Crystal & Symmetry & Method & Result & measured \\
\hline
CmIO$_5$ & C2/c & r²SCAN & effective mass of holes at 7° to the a-axis 2.6 mₑ; hole effective mass along the b axis 5.8 mₑ; m$_h$ at 7° to the (001) plane normal 38 mₑ & - \\
Rb$_4$IrO$_5$ & I4 & r²SCAN & hole effective mass in the ab plane 32 mₑ; hole effective mass along the c axis 15 mₑ & - \\
C8H8F4I2N2 & P21/c & r2SCAN+rVV10 & m$_h$* (3° from c) 4.0 mₑ; hole effective mass along the b axis 8.5 mₑ; hole effective mass at 3° from the normal to the bc plane 49 mₑ & - \\
SrRh$_2$P$_2$ & P3$_2$21 & r²SCAN & hole effective mass in the ab plane 1.3 mₑ; hole effective mass along the c axis 0.49 mₑ & - \\
Ag$_2$GeTe$_2$Se & Cmc2$_1$ & r2SCAN+rVV10 & hole effective mass along the a axis 0.54 mₑ; hole effective mass along the c axis 0.94 mₑ; hole effective mass along the b axis 1.3 mₑ & - \\
Cl$_2$Te$_2$U & #12 & r2SCAN+rVV10 & hole mass along an axis tilted 5° from [101] 0.78 mₑ; hole mass along an axis tilted 7° from [10$\bar{1}$] 0.96 mₑ; hole effective mass along the b axis 23 mₑ & - \\
barium gallate & Cmc2$_1$ & r²SCAN & hole effective mass along the a axis 15 mₑ; hole effective mass along the c axis 23 mₑ; hole effective mass along the b axis 46 mₑ & - \\
Cs$_3$Pu$_2$ZrTe$_6$ & C2/m & r2SCAN+rVV10 & hole effective mass along the b axis 17 mₑ; m$_h$ at 3° to the (001) plane normal 30 mₑ & - \\
Na3FeIn2O6 & C2/m & r2SCAN+U & effective mass of holes at 2° to the a-axis 2.5 mₑ; hole effective mass along the b axis 5.1 mₑ; m$_h$ at 2° to the (001) plane normal 31 mₑ & - \\
Rb$_2$N$_2$Te & C2/c & r2SCAN+rVV10 & hole mass along an axis tilted 6° from [101] 2.4 mₑ; hole mass along an axis tilted 6° from [10$\bar{1}$] 2.5 mₑ; hole effective mass along the b axis 2.6 mₑ & - \\
K$_3$IF$_8$ & I4/mmm & r²SCAN & hole effective mass in the ab plane 7.2 mₑ; hole effective mass along the c axis 46 mₑ & - \\
HgBeS$_2$ & Pmn2$_1$ & r²SCAN & hole effective mass along the a axis 0.37 mₑ; hole effective mass along the c axis 2.3 mₑ; hole effective mass along the b axis 5.9 mₑ & - \\
C$_{30}$H$_{40}$FeN$_2$S$_6$ & P$\bar{1}$ & r2SCAN+rVV10 & hole mass along an axis tilted 11° from [1$\bar{1}$0] 10 mₑ; hole mass along an axis tilted 18° from [11$\bar{1}$] 37 mₑ & - \\
NaTlUCl$_6$ & P$\bar{3}$1c & r2SCAN+U & hole effective mass in the ab plane 10 mₑ; hole effective mass along the c axis 37 mₑ & - \\
LiCuNiF6 & P42nm & r2SCAN+U & hole effective mass in the ab plane 18 mₑ; hole effective mass along the c axis 39 mₑ & - \\
rhombohedral bismuth selenide & - & r2SCAN+rVV10 & hole effective mass in the ab plane 0.31 mₑ; hole effective mass along the c axis 0.60 mₑ & hole mass = 0.24 m_e (in the basal plane, magneto-transport), hole mass = 0.25 m_e (1e+19 carriers per cm³, density-of-states, p-type, approximate) \\